When tetragonal ZnSnSe₂ (P4̄m2) is calculated with GGA-PBEsol (remark: without LO-TO splitting), the highest zone-center phonon is 181 cm⁻¹. We ran DFT-LDA on trigonal TiHf₂C₃ (P3̄m1) (remark: without LO-TO splitting) and found that its highest zone-center phonon is 696 cm⁻¹. When orthorhombic BaNaAs (Pnma) is calculated with r2SCAN+rVV10 (remark: without LO-TO splitting), the highest zone-center phonon is 192 cm⁻¹. When magnesite (MgCO3) (R-3c) (-0.8% biaxial strain in the (10-10) plane) is calculated with GGA-PBEsol (remark: without LO-TO splitting), the highest zone-center phonon is 1456 cm⁻¹. Experimentally, unstrained MgCO3 (R-3c) has a highest zone-centre phonon of 1446 cm⁻¹ (single crystal, Raman).